Simulation summary

Q: What does Boltzmann equation in PET-MAD, on a structure that the potential relaxed and DFT didn't give for CsAlSn₄Ge (space group No. 119) (temperature: 300) (remark: without scattering by electrons; metallic, and in good metals electrons carry most of the heat; the lattice part leaves out scattering by electrons, so may be too high)?
A: The mean lattice thermal conductivity at 300 K by the Boltzmann equation in a learned potential is 2.57 W/(m K), the lattice thermal conductivity in its best direction at 300 K by the Boltzmann equation in a learned potential is 2.67 W/(m K), the lattice thermal conductivity in its worst direction at 300 K by the Boltzmann equation in a learned potential is 2.52 W/(m K), the ratio of the best direction's lattice thermal conductivity to the worst's at 300 K by the Boltzmann equation in a learned potential is 1.06, the mean lattice thermal conductivity with one isotope of each element at 300 K by the Boltzmann equation in a learned potential is 2.61 W/(m K) and the lattice thermal conductivity along a at 300 K by the Boltzmann equation in a learned potential is 2.52 W/(m K).

Q: What does Boltzmann equation in PET-MAD, on a structure that the potential relaxed and DFT didn't give for yttrium oxide fluoride (YOF) (space group No. 14) (temperature: 300)?
A: The mean lattice thermal conductivity at 300 K by the Boltzmann equation in a learned potential is 7.94 W/(m K), the lattice thermal conductivity in its best direction at 300 K by the Boltzmann equation in a learned potential is 10.38 W/(m K), the lattice thermal conductivity in its worst direction at 300 K by the Boltzmann equation in a learned potential is 5.82 W/(m K), the ratio of the best direction's lattice thermal conductivity to the worst's at 300 K by the Boltzmann equation in a learned potential is 1.78, the mean lattice thermal conductivity with one isotope of each element at 300 K by the Boltzmann equation in a learned potential is 7.94 W/(m K) and the mean width of the phonons, as a share of their frequency, at 300 K by the Boltzmann equation in a learned potential is 1.80 %.

Task: estimate the Boltzmann equation in PET-MAD, on a structure that the potential relaxed and DFT didn't result for yttrium mononitride (YN) (space group No. 194) (temperature: 300).
Answer: mean lattice thermal conductivity at 300 K by the Boltzmann equation in a learned potential 9.66 W/(m K), lattice thermal conductivity in its best direction at 300 K by the Boltzmann equation in a learned potential 11.85 W/(m K), lattice thermal conductivity in its worst direction at 300 K by the Boltzmann equation in a learned potential 8.56 W/(m K), ratio of the best direction's lattice thermal conductivity to the worst's at 300 K by the Boltzmann equation in a learned potential 1.38, mean lattice thermal conductivity with one isotope of each element at 300 K by the Boltzmann equation in a learned potential 9.66 W/(m K) and mean width of the phonons, as a share of their frequency, at 300 K by the Boltzmann equation in a learned potential 3.04 %

Task: estimate the Boltzmann equation in PET-MAD, on a structure that the potential relaxed and DFT didn't result for NaCu₃Ge₂O₆ (space group No. 193) (temperature: 300).
Answer: mean lattice thermal conductivity at 300 K by the Boltzmann equation in a learned potential 12.85 W/(m K), lattice thermal conductivity in its best direction at 300 K by the Boltzmann equation in a learned potential 18.71 W/(m K), lattice thermal conductivity in its worst direction at 300 K by the Boltzmann equation in a learned potential 9.93 W/(m K), ratio of the best direction's lattice thermal conductivity to the worst's at 300 K by the Boltzmann equation in a learned potential 1.88, mean lattice thermal conductivity with one isotope of each element at 300 K by the Boltzmann equation in a learned potential 13.61 W/(m K) and mean width of the phonons, as a share of their frequency, at 300 K by the Boltzmann equation in a learned potential 1.70 %

Q: What does Boltzmann equation in PET-OMat, on a structure that the potential relaxed and DFT didn't give for NiMnF₆ (space group No. 148) (temperature: 300)?
A: The mean lattice thermal conductivity at 300 K by the Boltzmann equation in a learned potential is 6.48 W/(m K), the lattice thermal conductivity in its best direction at 300 K by the Boltzmann equation in a learned potential is 8.24 W/(m K), the lattice thermal conductivity in its worst direction at 300 K by the Boltzmann equation in a learned potential is 5.60 W/(m K), the ratio of the best direction's lattice thermal conductivity to the worst's at 300 K by the Boltzmann equation in a learned potential is 1.47, the mean lattice thermal conductivity with one isotope of each element at 300 K by the Boltzmann equation in a learned potential is 6.49 W/(m K) and the mean width of the phonons, as a share of their frequency, at 300 K by the Boltzmann equation in a learned potential is 2.40 %.

Task: estimate the Boltzmann equation in PET-MAD, on a structure that the potential relaxed and DFT didn't result for Li6PTe4I3 (space group R3) (temperature: 300).
Answer: mean lattice thermal conductivity at 300 K by the Boltzmann equation in a learned potential 1.22 W/(m K), lattice thermal conductivity in its best direction at 300 K by the Boltzmann equation in a learned potential 1.32 W/(m K), lattice thermal conductivity in its worst direction at 300 K by the Boltzmann equation in a learned potential 1.17 W/(m K), ratio of the best direction's lattice thermal conductivity to the worst's at 300 K by the Boltzmann equation in a learned potential 1.13, mean lattice thermal conductivity with one isotope of each element at 300 K by the Boltzmann equation in a learned potential 1.23 W/(m K) and mean width of the phonons, as a share of their frequency, at 300 K by the Boltzmann equation in a learned potential 2.89 %

Q: What does Boltzmann equation in PET-MAD, on a structure that the potential relaxed and DFT didn't give for LaCuO₂ (space group No. 166) (temperature: 300, grain: 50)?
A: The mean lattice thermal conductivity at 300 K by the Boltzmann equation in a learned potential is 14.84 W/(m K), the lattice thermal conductivity in its best direction at 300 K by the Boltzmann equation in a learned potential is 16.28 W/(m K), the lattice thermal conductivity in its worst direction at 300 K by the Boltzmann equation in a learned potential is 14.12 W/(m K), the ratio of the best direction's lattice thermal conductivity to the worst's at 300 K by the Boltzmann equation in a learned potential is 1.15, the mean lattice thermal conductivity with one isotope of each element at 300 K by the Boltzmann equation in a learned potential is 14.89 W/(m K) and the mean width of the phonons, as a share of their frequency, at 300 K by the Boltzmann equation in a learned potential is 2.63 %.

Q: What does Boltzmann equation in PET-MAD, on a structure that the potential relaxed and DFT didn't give for MgB2C2 (space group Cmce) (temperature: 300)?
A: The mean lattice thermal conductivity at 300 K by the Boltzmann equation in a learned potential is 17.85 W/(m K), the lattice thermal conductivity in its best direction at 300 K by the Boltzmann equation in a learned potential is 23.75 W/(m K), the lattice thermal conductivity in its worst direction at 300 K by the Boltzmann equation in a learned potential is 9.14 W/(m K), the ratio of the best direction's lattice thermal conductivity to the worst's at 300 K by the Boltzmann equation in a learned potential is 2.60, the mean lattice thermal conductivity with one isotope of each element at 300 K by the Boltzmann equation in a learned potential is 20.46 W/(m K) and the mean width of the phonons, as a share of their frequency, at 300 K by the Boltzmann equation in a learned potential is 0.83 %.

Q: What does Boltzmann equation in PET-MAD, on a structure that the potential relaxed and DFT didn't give for Cs5SiAs3 (space group P-62m) (temperature: 300)?
A: The mean lattice thermal conductivity at 300 K by the Boltzmann equation in a learned potential is 0.42 W/(m K), the lattice thermal conductivity in its best direction at 300 K by the Boltzmann equation in a learned potential is 0.61 W/(m K), the lattice thermal conductivity in its worst direction at 300 K by the Boltzmann equation in a learned potential is 0.33 W/(m K), the ratio of the best direction's lattice thermal conductivity to the worst's at 300 K by the Boltzmann equation in a learned potential is 1.82, the mean lattice thermal conductivity with one isotope of each element at 300 K by the Boltzmann equation in a learned potential is 0.43 W/(m K) and the mean width of the phonons, as a share of their frequency, at 300 K by the Boltzmann equation in a learned potential is 6.35 %.

Q: What does Boltzmann equation in PET-MAD, on a structure that the potential relaxed and DFT didn't give for thallium bismuth ditelluride (TlBiTe₂) (space group No. 160) (temperature: 300)?
A: The mean lattice thermal conductivity at 300 K by the Boltzmann equation in a learned potential is 0.65 W/(m K), the lattice thermal conductivity in its best direction at 300 K by the Boltzmann equation in a learned potential is 0.70 W/(m K), the lattice thermal conductivity in its worst direction at 300 K by the Boltzmann equation in a learned potential is 0.55 W/(m K), the ratio of the best direction's lattice thermal conductivity to the worst's at 300 K by the Boltzmann equation in a learned potential is 1.28, the mean lattice thermal conductivity with one isotope of each element at 300 K by the Boltzmann equation in a learned potential is 0.65 W/(m K) and the mean width of the phonons, as a share of their frequency, at 300 K by the Boltzmann equation in a learned potential is 4.75 %.

Q: What does Boltzmann equation in PET-MAD, on a structure that the potential relaxed and DFT didn't give for lead aluminate (PbAl₂O₄) (space group No. 40) (temperature: 300)?
A: The mean lattice thermal conductivity at 300 K by the Boltzmann equation in a learned potential is 2.51 W/(m K), the lattice thermal conductivity in its best direction at 300 K by the Boltzmann equation in a learned potential is 3.26 W/(m K), the lattice thermal conductivity in its worst direction at 300 K by the Boltzmann equation in a learned potential is 2.09 W/(m K), the ratio of the best direction's lattice thermal conductivity to the worst's at 300 K by the Boltzmann equation in a learned potential is 1.56, the mean lattice thermal conductivity with one isotope of each element at 300 K by the Boltzmann equation in a learned potential is 2.52 W/(m K) and the mean width of the phonons, as a share of their frequency, at 300 K by the Boltzmann equation in a learned potential is 2.91 %.

Task: estimate the Boltzmann equation in PET-OMat, on a structure that the potential relaxed and DFT didn't result for zinc gallium oxide (ZnGa₂O₄) (space group No. 227) (temperature: 300).
Answer: mean lattice thermal conductivity at 300 K by the Boltzmann equation in a learned potential 18.64 W/(m K), lattice thermal conductivity in its best direction at 300 K by the Boltzmann equation in a learned potential 18.64 W/(m K), lattice thermal conductivity in its worst direction at 300 K by the Boltzmann equation in a learned potential 18.64 W/(m K), ratio of the best direction's lattice thermal conductivity to the worst's at 300 K by the Boltzmann equation in a learned potential 1.00, mean lattice thermal conductivity with one isotope of each element at 300 K by the Boltzmann equation in a learned potential 18.90 W/(m K) and mean width of the phonons, as a share of their frequency, at 300 K by the Boltzmann equation in a learned potential 1.70 %
In experiments on it, the thermal conductivity is 19.46 W/(m K) (polycrystal, 295 K).